Simulation summary

formula	space group	theory	remark	result	observed
K3PdH5	P4/mbm	r²SCAN	-	phonon entropy S_ph(50 K) 33.3 J/(mol K); phonon entropy S_ph(100 K) 84.6 J/(mol K); phonon entropy S_ph(200 K) 158.4 J/(mol K); phonon entropy S_ph(298 K) 211.5 J/(mol K); phonon entropy S_ph(600 K) 327.6 J/(mol K); phonon entropy S_ph(1000 K) 426.6 J/(mol K)	-
NbRu2Zn	P4/mmm	r²SCAN	-	E_above_hull 48 meV atom⁻¹; cohesive energy 5.40 eV atom⁻¹; density of states at the Fermi level 0.53 per eV per atom; γ_bare 4.96 mJ/(mol K²); ρ_calc 10.36 g/cm3	-
chalcopyrite copper indium diselenide (CuInSe2)	-	r²SCAN	-	direction-averaged CLTE at 300 K 8.289 ppm/K; Grüneisen parameter at 300 K 0.932; C_P(T = 300 K) 96.32 J/(mol K); entropy S at T = 298.15 K 158.96 J/(mol K)	linear thermal expansion coefficient = 6.6 10⁻⁶/K (chalcopyrite, 300 K), standard entropy = 158.2 J/(mol K) (298.15 K, adiabatic calorimetry)
orthorhombic PbHoCuSe3	Pnma, No. 62	r²SCAN	-	phonon entropy S_ph(50 K) 51.0 J/(mol K); phonon entropy S_ph(100 K) 118.8 J/(mol K); phonon entropy S_ph(200 K) 210.6 J/(mol K); phonon entropy S_ph(298 K) 267.6 J/(mol K); phonon entropy S_ph(600 K) 370.8 J/(mol K); phonon entropy S_ph(1000 K) 447.0 J/(mol K)	-
Y5Rh2In4	Pbam	r²SCAN	-	E_above_hull 0.0 meV atom⁻¹; cohesive energy 4.52 eV atom⁻¹; density of states at the Fermi level 0.52 per eV per atom; γ_bare 13.4 mJ/(mol K²); ρ_calc 6.97 g/cm3	-
tetragonal Zr5Zn3	I4/mcm, No. 140	r²SCAN	-	E_above_hull 30 meV atom⁻¹; cohesive energy 4.32 eV atom⁻¹; density of states at the Fermi level 0.67 per eV per atom; γ_bare 12.64 mJ/(mol K²); ρ_calc 6.82 g/cm3	-
rhombohedral Y5N	R-3m, No. 166	r²SCAN	-	phonon entropy S_ph(50 K) 24.0 J/(mol K); phonon entropy S_ph(100 K) 76.8 J/(mol K); phonon entropy S_ph(200 K) 158.4 J/(mol K); phonon entropy S_ph(298 K) 213.0 J/(mol K); phonon entropy S_ph(600 K) 313.8 J/(mol K); phonon entropy S_ph(1000 K) 389.4 J/(mol K)	-
hexagonal ZrTiB4	P6/mmm, No. 191	r²SCAN	-	E_above_hull 19 meV atom⁻¹; cohesive energy 6.93 eV atom⁻¹; density of states at the Fermi level 0.11 per eV per atom; γ_bare 1.56 mJ/(mol K²); ρ_calc 5.37 g/cm3	-
non-crystalline In14.9Sn10.8Ge7.1Zn4.5O62.7	-	r²SCAN+rVV10	a learned potential made the glass	vibrational entropy at 300 K 2.51 k_B per atom; zero-point energy (ZPE) 66.7 meV atom⁻¹	-
SrAg2Si2	I4/mmm	r²SCAN	-	C_V at 50 K 44.0 J/(mol K); C_V at 100 K 82.0 J/(mol K); C_V at 200 K 109.0 J/(mol K); C_V at 298 K 117.0 J/(mol K); C_V at 600 K 122.5 J/(mol K); C_V at 1000 K 124.0 J/(mol K)	-
tetragonal Cu2InGaSe4	I-4, No. 82	PET-OMAD-S (machine-learned potential)	-	direction-averaged CLTE at 300 K 7.195 ppm/K; Grüneisen parameter at 300 K 0.784; C_P(T = 300 K) 191.36 J/(mol K); entropy S at T = 298.15 K 310.56 J/(mol K)	-
Fe5Rh2Pt	I4/mmm	r²SCAN	-	E_above_hull 32 meV atom⁻¹; cohesive energy 5.19 eV atom⁻¹; density of states at the Fermi level 0.75 per eV per atom; γ_bare 14.16 mJ/(mol K²); ρ_calc 10.68 g/cm3; ΔE_f with SOC -0.199 eV atom⁻¹	-